With DFT-r2SCAN, we obtain for intermetallic Co3GaAl2 (space group No. 123) a highest mode slope of 3.8 cm-1/GPa, a highest mode Gruneisen parameter of 1.57, a least Gruneisen parameter of modes from 50 cm-1 of 1.5 and a bulk modulus of 174 GPa.
Calculations on CaMg2Au (space group Cmcm) with DFT-r2SCAN yield a highest mode slope of 6.8 cm-1/GPa, a highest mode Gruneisen parameter of 1.25, a least Gruneisen parameter of modes from 50 cm-1 of 0.8 and a bulk modulus of 46 GPa.
Calculations on Ca4Ti3O10 (calcium titanium oxide) (space group No. 61) with DFT-r2SCAN yield a highest mode slope of 6.1 cm-1/GPa, a highest mode Gruneisen parameter of 1.25 and a bulk modulus of 165 GPa.
Calculations on Ta4Ni2C (space group Fd-3m) with DFT-r2SCAN yield a highest mode slope of 3.6 cm-1/GPa, a highest mode Gruneisen parameter of 1.26, a least Gruneisen parameter of modes from 50 cm-1 of -2.1 and a bulk modulus of 245 GPa.
With r²SCAN+rVV10, we obtain for 1T-platinum disulfide a highest mode slope of 2.7 cm-1/GPa, a highest mode Gruneisen parameter of 0.18, a least Gruneisen parameter of modes from 50 cm-1 of -0.01 and a bulk modulus of 24 GPa.
With DFT-r2SCAN, we obtain for NiGe (space group P63/mmc) a highest mode slope of 3.9 cm-1/GPa, a highest mode Gruneisen parameter of 1.87, a least Gruneisen parameter of modes from 50 cm-1 of 1.87 and a bulk modulus of 154 GPa.
Calculations on grossite (calcium dialuminate) with DFT-r2SCAN yield a highest mode slope of 6.3 cm-1/GPa, a highest mode Gruneisen parameter of 0.82, a least Gruneisen parameter of modes from 50 cm-1 of -3.7 and a bulk modulus of 123 GPa. Experimentally, it has a bulk modulus of 123 GPa (single crystal, high-pressure synchrotron single-crystal X-ray diffraction).
Calculations on HoTl (space group Pm-3m) with DFT-r2SCAN yield a highest mode slope of 2.9 cm-1/GPa, a highest mode Gruneisen parameter of 2.20, a least Gruneisen parameter of modes from 50 cm-1 of 2.2 and a bulk modulus of 64 GPa.
With DFT-r2SCAN, we obtain for V5S4 (vanadium sulfide) (space group No. 87) a highest mode slope of 7.0 cm-1/GPa, a highest mode Gruneisen parameter of 0.97, a least Gruneisen parameter of modes from 50 cm-1 of 0.88 and a bulk modulus of 54 GPa.
With r²SCAN+U, we obtain for SrMnO3 (space group C2221) a highest mode slope of 9.3 cm-1/GPa, a highest mode Gruneisen parameter of 1.57, a least Gruneisen parameter of modes from 50 cm-1 of -2.2 and a bulk modulus of 138 GPa. As measured, SrMnO3 (4-layer polytype, P63/mmc) has a bulk modulus of 136 GPa (powder, compression in nitrogen medium to 40 GPa).